| Crystal | Space group | Case | Method | Remark | Result | experiment |
|---|---|---|---|---|---|---|
| ordered Mg2.5Zn0.5Ga | P63/mmc | - | WC | - | density of states within about 0.4 eV of the Fermi energy 0.274 states/eV per atom | - |
| LiC6 | P6/mmm | - | r2SCAN | - | total magnetic moment per atom 0.00 Bohr magnetons per atom | - |
| Gd3Os2O10 | P-1 | - | r2SCAN | - | total magnetic moment per atom 0.00 Bohr magnetons per atom | - |
| MgLa4Al | P4/mmm | - | PBEsol | - | lowest zone-center optical phonon frequency (negative if imaginary) 36.56 cm⁻¹ | - |
| In2S2BrI | Pmm2 | - | rVV10 | - | volume per atom 29.1 Å³ per atom | - |
| spinel ZnAl2Se4 | - | electrons | r2SCAN + spin-orbit coupling | - | 600 K Seebeck coefficient when doped to 1e+18 carriers per cubic centimeter -568 uV/K; 600 K Seebeck coefficient when doped to 1e+19 carriers per cubic centimeter -372 uV/K; 600 K Seebeck coefficient when doped to 1e+20 carriers per cubic centimeter -189 uV/K; 600 K Seebeck coefficient when doped to 1e+21 carriers per cubic centimeter -59 uV/K | - |
| ScAu5 | P4/mmm | - | r2SCAN-L | - | E_f -0.37 eV atom⁻¹ | - |
| Cs2PbMgBr6 | Fm-3m | - | r2SCAN+rVV10 | - | calculated direct band gap 3.85 eV; calculated E_gap with SO coupling 3.11 eV | - |
| In2NpBr8 | C2/m | - | r2SCAN+rVV10 | - | total magnetic moment per atom 0.27 Bohr magnetons per atom | - |
| YNbO4 | P2/c | electrons | r2SCAN + spin-orbit coupling | - | peak relaxation-time-normalized power factor at room temperature 11 ×10¹⁰ W/(m K² s); peak relaxation-time-normalized power factor at 600 K 20 ×10¹⁰ W/(m K² s); peak relaxation-time-normalized power factor at 900 K 24 ×10¹⁰ W/(m K² s) | - |
| RbHoO2 | R-3m | 600 K | r2SCAN | - | κL 3.8 W/(m·K); κ_lat without phonon-isotope scattering 3.8 W/(m·K); lattice thermal conductivity κL for 100 nm grains 3.2 W/(m·K); phonon thermal diffusivity Dph 1.6 mm²/s; ρc_v 2.38 MJ/(m³ K); mode-heat-capacity-weighted average anharmonic linewidth as a percentage of frequency 4.2 | - |
| GdYCu2O2Te2 | P4mm | - | r2SCAN | - | distance to the convex hull 39 meV/atom; E_coh per atom 5.27 eV atom⁻¹; volumetric mass density 7.30 g/cc; SOC-corrected formation energy -1.997 eV atom⁻¹ | - |
| LiCrO2 | Cmc21 | - | r2SCAN+U | - | highest magnetic moment on any atom 2.40 μB; μ_0M_s 0.00 T; min(E_non-FM) − EFM -56 meV per magnetic atom | LiCrO2 (R-3m): ordered moment = 2.68 μB (for Cr, give or take 0.13) |
| C13H12ClCuN9S | Cmc21 | - | r2SCAN+rVV10 | - | closest N–H contact distance 1.02 Å; closest C–H contact distance 1.07 Å; closest C–N contact distance 1.18 Å; closest C–S contact distance 1.63 Å; closest Cu–N contact distance 2.02 Å; closest H–Cl contact distance 2.10 Å | - |
| Na2Mg2(C2O4)3·2H2O | P21/c | - | r2SCAN+rVV10 | - | stiffness matrix element C11 121 GPa; stiffness matrix element C12 34.7 GPa; stiffness matrix element C13 15.7 GPa; stiffness matrix element C22 70.4 GPa; stiffness matrix element C23 23.4 GPa; stiffness matrix element C33 30.9 GPa | - |
| GaAlB2Sb4 | Pmm2 | - | SevenNet-l3i5 (machine-learned potential) | - | volume per atom 23.7 Å³ per atom | - |
| YSc(AsO4)2 | I-4m2 | - | r2SCAN + spin-orbit coupling | - | spin-orbit-induced spin splitting in the valence band 0.00 meV; conduction-band spin splitting 0.00 meV | - |
| IrZr gate on hafnium oxide | - | - | r2SCAN | a learned potential made the glass | separated-electrode WF 3.44 eV; W_sep (unrelaxed) 3.43 J/m² | - |
| Pt2NbGe | Pmma | - | r2SCAN | - | Re(ε) at 633 nm -2.1; Im(ε) at 633 nm 27 | - |
| SrGeOS | Pbcm | - | r2SCAN | - | abs(CQ) for Ge 74.3 MHz; highest pure quadrupole resonance frequency of germanium 12.4 MHz; oxygen electric field gradient (Vzz) 8.63 ×10²¹ V/m²; oxygen electric field gradient (EFG) asymmetry parameter 0.08; abs(CQ) for O 5.34 MHz; highest pure quadrupole resonance frequency of oxygen 1.60 MHz | - |
| olivine Mn2GeO4 | - | - | r2SCAN+U | - | bulk modulus B0 121 GPa | bulk modulus = 123 GPa (olivine, powder, 300 K, high-pressure synchrotron x-ray diffraction) |
| CaZnOS | P63mc | N on S's site | r2SCAN with HSE06 band edges | - | ZPL energy for electron capture by the 0 charge state 2.90 eV; E_rel (e⁻ capture at q = 0) 1.15 eV; mean energy of the phonons coupled to electron capture by a center of charge 0 35 meV; lower-bound estimate of the Huang–Rhys parameter S for electron trapping in charge state 0 32.7; peak emission energy Eem for electron capture at charge 0 (if radiative) 1.75 eV | - |
| CaPt3O6 | Cmmm | electrons | r2SCAN + spin-orbit coupling | The undoped crystal's own electrons and holes change the coefficient by 10 μV/K or more up to 10¹⁹ per cm³ at 300 K, up to 10²⁰ at 600 K and up to 10²¹ at 900 K, and the second set's often at heavier doping and lower temperature too. Those values, of which some even have their sign reversed, hang on the gap, and on giving electrons and holes the same relaxation time. r2SCAN usually makes a gap too narrow. HSE06 gives these bands a gap of 1.02 eV | 900 K Seebeck coefficient when doped to 1e+18 carriers per cubic centimeter 149 uV/K; 900 K Seebeck coefficient when doped to 1e+19 carriers per cubic centimeter 143 uV/K; 900 K Seebeck coefficient when doped to 1e+20 carriers per cubic centimeter 72 uV/K; 900 K Seebeck coefficient when doped to 1e+21 carriers per cubic centimeter -175 uV/K | - |
| Hf4Nb4Ni3Pd | I4mm | - | rMS-RPBEl | doubtful: it includes the strain energy of another functional's geometry | alloy formation enthalpy from the P4/nmm parent compounds HfNbPd and HfNbNi 8.750 meV/atom | - |